DFT results

rock-salt PbSe by HSE06 hybrid DFT -> calculated lowest direct bandgap 0.72 eV, calculated Eg (with SOC) 0.15 eV [experiment: smallest direct gap = 0.29 eV (rocksalt, 300 K), band gap = 0.27 eV (powder, diffuse reflectance)]
monoclinic Ba6Te5Se [C2/m] by r²SCAN+rVV10 -> vib. free energy (50 K) 14 meV/atom, vib. free energy (100 K) 5 meV/atom, vib. free energy (200 K) -28 meV/atom, vib. free energy (298 K) -73 meV/atom, vib. free energy (600 K) -257 meV/atom, vib. free energy (1000 K) -561 meV/atom
tetragonal CaRhAs2 [P4/nmm] by r2SCAN meta-GGA -> Im ε_inter at ħω = 3 eV 7.4, Im ε_inter at ħω = 5 eV 5.2
Ga2Te5(101)/RbPrSe2(10-14) interface by r²SCAN+rVV10 with HSE06 band edges (remark: 4f levels left out) -> valence band offset Ev(film) − Ev(substrate) 0.229 eV, conduction band offset Ec(film) − Ec(substrate) -0.790 eV
tetragonal La2Cu3Ga4Ge [P-4m2] by r2SCAN meta-GGA -> Im ε_inter at ħω = 3 eV 13, Im ε_inter at ħω = 5 eV 8.8
rutile SnO2, H–Zn complex (H_i–Zn_Sn) by HSE06 hybrid DFT -> defect magnetic moment μ in the q = 0 state 1 μB, defect magnetic moment μ in the q = -1 state 0 μB
tetragonal Ag2CdGeS4 [I-42m], -2% strain applied along the [100] axis by r2SCAN meta-GGA (remark: without LO-TO splitting) -> ω_max(Γ) 374 1/cm
monoclinic NaICl3 [C2/m] by r²SCAN+rVV10 -> atomic volume 26.3 Å³ per atom
orthorhombic Pd6Zn5Si [Immm] by r2SCAN meta-GGA -> width of the hyperbolic region 0.00 eV, mean imaginary part of the interband dielectric function from 800 to 2500 nm 29
cubic Zn4SO3 [P-43m] by PET-OMAD-S (machine-learned potential) -> atomic volume 13.4 Å³ per atom
monoclinic Zn2VSe2S2 [C2], 1/1 superlattice by r2SCAN meta-GGA -> atomic volume 22.6 Å³ per atom
orthorhombic CoPt3O6 [Cmmm] by r²SCAN+U -> atomic volume 11.2 Å³ per atom
rhombohedral La2CoMnO6 by r²SCAN+U -> percent a-axis strain at 1% volumetric strain 0.33, percentage change in lattice constant c for a volume change of 1% 0.34
tetragonal Y3Pd2Au [P4/mmm] by r2SCAN meta-GGA -> Drude plasma frequency 5.43 eV, square root of the mean-square Fermi velocity 6.47 ×10⁵ m/s, ρ0 × λ 11.1 ×10⁻¹⁶ Ω m², lowest free-carrier plasma energy 4.92 eV, max. plasma freq. 5.67 eV, ρ0λ along the best axis 10.3 ×10⁻¹⁶ Ω m²
trigonal ZnS [P3m1], Zn vacancy (VZn), 1b site (1/3, 2/3, 0.13) by HSE06 hybrid DFT -> (+2/-1) thermodynamic transition level above the valence band edge 0.55 eV, (+2/-1) thermodynamic transition level below the conduction band edge 2.83 eV, (-1/-2) thermodynamic transition level above the valence band edge 1.06 eV, (-1/-2) thermodynamic transition level below the conduction band edge 2.32 eV
corundum Al2O3, migration of the Sb interstitial, q=-1 by CCSD(T) embedded in RPA+ (remark: In r2SCAN a form with the displaced host atom further from the guest, or the host further rearranged, lies up to 0.2 eV below the lowest compact form; this method missed its lab check) -> activation energy for 3D migration 1.11 eV
orthorhombic VCrPt4 [Pmmm] by SevenNet-l3i5 (machine-learned potential) -> G_Hill 66.81 GPa, isotropic Young's modulus in the Voigt–Reuss–Hill (VRH) scheme 183.1 GPa, Poisson's ratio from the Hill-averaged bulk and shear moduli 0.370, aggregate compressional wave velocity VP 4.389 km s⁻¹, polycrystalline shear wave velocity 1.993 km s⁻¹, θD from the mean sound velocity 274.1 K
triclinic Mg6VMn3Fe5H30 [P1] by r2SCAN meta-GGA -> shear modulus 57 GPa, Young's modulus 137 GPa
trigonal Y2Pd4InAl [P-3m1] by r2SCAN meta-GGA -> ε1 at 633 nm -6.7, dielectric loss factor ε″ at 633 nm wavelength 8.6
trigonal Ti2NbRu6Al3 [P-3m1] by DFT (PBEsol) (remark: without LO-TO splitting) -> ω_max(Γ) 326 1/cm
Sr2Ru3O8 [C2/m] by r2SCAN meta-GGA -> vib. free energy (50 K) 63 meV/atom, vib. free energy (100 K) 61 meV/atom, vib. free energy (200 K) 51 meV/atom, vib. free energy (298 K) 34 meV/atom, vib. free energy (600 K) -55 meV/atom, vib. free energy (1000 K) -230 meV/atom
monoclinic Sr2ZnPtO6 [C2/m] by r2SCAN meta-GGA -> electronic density of states N(EF) with SO coupling 0.26 per eV per atom
tetragonal NiRuSi4 [P4/mmm] by r2SCAN meta-GGA -> total magnetic moment per atom 0.00 μB per atom
orthorhombic La3PS2 [Immm], constrained to the Y3PS2 lattice by SevenNet-l3i5 (machine-learned potential) (remark: without LO-TO splitting) -> ω_max(Γ) 329 1/cm